- Nb3Au [Pm-3n], +1% biaxial strain in the (110) plane: hybrid DFT (HSE06) density of states within about 0.2 eV of the Fermi level 1.250 states/eV per atom, energy relative to the unstrained cell 2.384 meV/atom, mean in-plane stress, positive in tension 2.488 GPa
- orthorhombic FeAl2TeO8 [Cmmm, orthorhombic], at 600 K: r2SCAN+U cubic forces at classical thermal displacements percent of harmonic 16, four phonon percent of heat carrying phonons scattering 6, tunnelling percent of conductivity 4
- cubic Ti3AlC [Pm-3m, cubic], +2.4% biaxial strain in the (001) plane, other dimensions held: HSE03 lowest optical phonon at the zone centre (negative if imaginary) 200.4 cm⁻¹
- (001) tetragonal ordered CdTe0.2S0.8 surface [I-4m2, tetragonal]: r2SCAN+rVV10 surface energy 0.58 J/m2
- SrIr6Si4 [P-6m2]: DFT (r2SCAN) nearest neighbours (Ir–Si) 2.43 Å, nearest neighbours (Sr–Si) 3.09 Å
- tetragonal LaY2In [P4/mmm, tetragonal]: DFT (r2SCAN) colour CIELAB (L*) 79, colour CIELAB (a*) 0.00, colour CIELAB (b*) -2, colour CIELAB (C*) 2
- tetragonal SmPd2Si2 [I4/mmm, tetragonal]: DFT (r2SCAN) formation energy -0.99 eV/atom
- orthorhombic VRh5Ir6 [Immm, orthorhombic]: DFT (r2SCAN) electrons per atom (filled shells, V 3d) 3.8, band centre from the Fermi level (filled shells, V 3d) -2.49 eV, electrons per atom (filled shells, Rh 4d) 8.2, band centre from the Fermi level (filled shells, Rh 4d) -3.32 eV, electrons per atom (filled shells, Ir 5d) 7.8, band centre from the Fermi level (filled shells, Ir 5d) -3.65 eV
- amorphous Si78C13N9 at 2.483 g/cm³: r2SCAN with HSE06's shift (remark: a learned potential made the glass; this method failed a lab check: refractive index) refractive index at 633 nm 3.764
- orthorhombic Ni(IO3)2·2H2O [Pbca, orthorhombic]: r2SCAN+rVV10 hole density of states mass 9.1 m_e, effective density of valence states at 300 K 6.8e+20 per cm³, distance to the next valence band of its spin 0.00 eV
- Au2PdAl [Cmcm]: DFT (r2SCAN) colour CIELAB (L*) 82, colour CIELAB (a*) 1, colour CIELAB (b*) 7, colour CIELAB (C*) 7
- LaIr2GaGe [P4/nmm], (100) surface, 12.6 Å film: rev-vdW-DF2 work function 3.98 eV
- orthorhombic cadmium diphosphide: DFT (LDA) calculated smallest direct gap 1.598 eV; vs lab value: CdP2 (P43212): band gap = 2.02 eV (single crystal, 293 K)
- orthorhombic Ba5Ta2O10 [Cmc21, orthorhombic]: DFT (r2SCAN) spontaneous polarisation 2.0 μC/cm², switching barrier upper bound 11.9 meV/atom, polar well depth upper bound 11.9 meV/atom, ideal switching field upper bound 88.5 MV/cm, non-polar reference's energy above the crystal 11.9 meV/atom
- In3AlAs4 [R3m]: GW (G₀W₀@r2SCAN) calculated band gap 0.87 eV
- monoclinic Be3ZnSeTe3 [Pm, monoclinic], +1% biaxial strain in the (100) plane: GLLB-SC calculated band gap 2.46 eV
- orthorhombic LaMg2Pd [Cmcm, orthorhombic]: DFT (r2SCAN) plasma energy 3.2 eV, root mean square Fermi speed 0.40 ×10⁶ m/s, states of both spins at Fermi level 0.57 per eV per atom, electron phonon coupling lambda 0.40, transport electron phonon coupling 0.42, phonon energy below which half of the transport coupling lies 9.7 meV
- normal spinel magnesium orthotitanate: rigid-ion Morse (force field) volume 10.8 Å³/atom
- tetragonal K2AgSbO4 [I-4, tetragonal], -2% biaxial strain in the (001) plane: DFT (r2SCAN) (remark: without LO-TO splitting) highest zone-center phonon frequency 705 cm-1
- monoclinic GaBr2I [C2/m, monoclinic]: rVV10 lowest optical phonon at the zone centre (negative if imaginary) 22.45 cm⁻¹
- EuGe2-type barium disilicide: DFT (r2SCAN) density of states within about 0.2 eV of the Fermi level 0.277 states/eV per atom, mean Fermi velocity 5.693 10⁵ m/s, shear modulus (Hill average) 41.07 GPa, Young's modulus (Hill average) 98.73 GPa, elastic constant C11 120.2 GPa, elastic constant C12 31.84 GPa
- tetragonal CaCoN [P42/mmc, tetragonal]: DFT (r2SCAN) formation energy -0.71 eV/atom
- trigonal C7H8MnO7 [P3221, trigonal]: r2SCAN+rVV10 mean Bader basin volume (Mn) 10.1 Å³, mean Bader basin volume (H) 3.5 Å³, mean Bader basin volume (C) 9.6 Å³, mean Bader basin volume (O) 16.9 Å³
- monoclinic YMg2Cu2 [P21/m, monoclinic]: DFT (r2SCAN) interband ε2 (0.5 eV) 80, interband ε2 (0.75 eV) 43, interband ε2 (1 eV) 28, interband ε2 (1.25 eV) 22, interband ε2 (1.5 eV) 22, interband ε2 (2 eV) 16